Calculated properties

PET-OMAD-S (machine-learned potential) gives ordered In0.5Al0.5Sb [P-4m2, #115] (-0.75% biaxial strain in the (001) plane) a direction-averaged lattice contribution to the thermal conductivity at room temperature of 12.77 W/m-K, a lattice contribution to the thermal conductivity normal to the c axis at room temperature of 13.44 W/m-K, a lattice thermal conductivity κ_L along c at room temperature of 11.42 W/m-K and an orientation-averaged phonon thermal conductivity at room temperature for isotopically pure material of 12.84 W/m-K.
PET-OMAD-S (machine-learned potential) predicts that zinc-blende CdS [F-43m, #216] (+3% biaxial strain in the (001) plane) (remark: doubtful) has a direction-averaged lattice contribution to the thermal conductivity at room temperature of 17.69 W/m-K, a lattice contribution to the thermal conductivity normal to the c axis at room temperature of 18.54 W/m-K, a lattice thermal conductivity κ_L along c at room temperature of 15.99 W/m-K and an orientation-averaged phonon thermal conductivity at room temperature for isotopically pure material of 18.63 W/m-K. Experimentally, unstrained CdS (P63mc) has a thermal conductivity of 0.2 W/(cm K) (300 K) and a thermal conductivity of 20 W/(m K) (along c, 300 K). Experimentally, unstrained CdS (greenockite, P63mc) has a thermal conductivity of 14 W/(m K) (in the basal plane).
PET-OMat-S (machine-learned potential) predicts that B2AsSb [R3m, #160] has a direction-averaged lattice contribution to the thermal conductivity at room temperature of 252.1 W/m-K, a lattice contribution to the thermal conductivity normal to the c axis at room temperature of 291.5 W/m-K, a lattice thermal conductivity κ_L along c at room temperature of 173.4 W/m-K and an orientation-averaged phonon thermal conductivity at room temperature for isotopically pure material of 312.3 W/m-K.
PET-MAD-S 1.6 (machine-learned potential) predicts that PbSb2O6 [P-31m] has a direction-averaged lattice contribution to the thermal conductivity at room temperature of 5.078 W/m-K, a lattice contribution to the thermal conductivity normal to the c axis at room temperature of 6.486 W/m-K, a lattice thermal conductivity κ_L along c at room temperature of 2.263 W/m-K and an orientation-averaged phonon thermal conductivity at room temperature for isotopically pure material of 5.106 W/m-K.
PET-OMat-S (machine-learned potential) gives rutile-type SiO2 a direction-averaged lattice contribution to the thermal conductivity at room temperature of 65.06 W/m-K, a lattice contribution to the thermal conductivity normal to the c axis at room temperature of 51.10 W/m-K, a lattice thermal conductivity κ_L along c at room temperature of 92.97 W/m-K and an orientation-averaged phonon thermal conductivity at room temperature for isotopically pure material of 66.24 W/m-K. In experiments on it, the thermal conductivity is 80 W/(m K) (single crystal, 295 K, time-domain thermoreflectance).
PET-MAD-S 1.6 (machine-learned potential) predicts that fluorite-type SrCl2 (-0.5% biaxial strain in the (110) plane) has a direction-averaged lattice contribution to the thermal conductivity at room temperature of 2.730 W/m-K and an orientation-averaged phonon thermal conductivity at room temperature for isotopically pure material of 2.748 W/m-K. Measurements on unstrained SrCl2 (Fm-3m) find a thermal conductivity of 2.11 W/(m K) (ceramic, 300 K, hot-pressed, impure, corrected for 3 vol% TiO2 opacifier).
PET-OMat-S (machine-learned potential) gives antifluorite Na2Te (-1.6% biaxial strain in the (001) plane) a direction-averaged lattice contribution to the thermal conductivity at room temperature of 3.293 W/m-K, a lattice contribution to the thermal conductivity normal to the c axis at room temperature of 3.236 W/m-K, a lattice thermal conductivity κ_L along c at room temperature of 3.409 W/m-K and an orientation-averaged phonon thermal conductivity at room temperature for isotopically pure material of 3.322 W/m-K.
PET-MAD-S 1.6 (machine-learned potential) gives AlB3N4 [P-43m, #215] a direction-averaged lattice contribution to the thermal conductivity at room temperature of 150.1 W/m-K and an orientation-averaged phonon thermal conductivity at room temperature for isotopically pure material of 158.5 W/m-K.
PET-MAD-S 1.6+D3(BJ) (machine-learned potential) gives AlN (-1.5% biaxial strain in the (0001) plane) a direction-averaged lattice contribution to the thermal conductivity at room temperature of 322.0 W/m-K, a lattice contribution to the thermal conductivity normal to the c axis at room temperature of 327.9 W/m-K, a lattice thermal conductivity κ_L along c at room temperature of 310.3 W/m-K and an orientation-averaged phonon thermal conductivity at room temperature for isotopically pure material of 322.5 W/m-K. Measurements on unstrained AlN (P63mc) find a thermal conductivity of 260 W/(m K) (substrate ceramic), a thermal conductivity of 260 W/(m K) (ceramic, >99.8% purity) and a thermal conductivity of 250 W/(m K) (ceramic).
PET-OMat-S+D3(BJ) (machine-learned potential) predicts that rock-salt BaS [Fm-3m] (-0.75% biaxial strain in the (111) plane) has a direction-averaged lattice contribution to the thermal conductivity at room temperature of 7.711 W/m-K, a lattice contribution to the thermal conductivity normal to the c axis at room temperature of 7.811 W/m-K, a lattice thermal conductivity κ_L along c at room temperature of 7.511 W/m-K and an orientation-averaged phonon thermal conductivity at room temperature for isotopically pure material of 7.764 W/m-K.
PET-MAD-S 1.6 (machine-learned potential) gives GaBAs2 [P-4m2, #115] (+1% biaxial strain in the (001) plane) a direction-averaged lattice contribution to the thermal conductivity at room temperature of 60.05 W/m-K, a lattice contribution to the thermal conductivity normal to the c axis at room temperature of 65.72 W/m-K, a lattice thermal conductivity κ_L along c at room temperature of 48.71 W/m-K and an orientation-averaged phonon thermal conductivity at room temperature for isotopically pure material of 63.44 W/m-K.
PET-OMAD-S (machine-learned potential) predicts that Al2AsP [P-4m2] (1 + 1 superlattice) has a direction-averaged lattice contribution to the thermal conductivity at room temperature of 47.99 W/m-K, a lattice contribution to the thermal conductivity normal to the c axis at room temperature of 50.15 W/m-K, a lattice thermal conductivity κ_L along c at room temperature of 43.67 W/m-K and an orientation-averaged phonon thermal conductivity at room temperature for isotopically pure material of 47.99 W/m-K.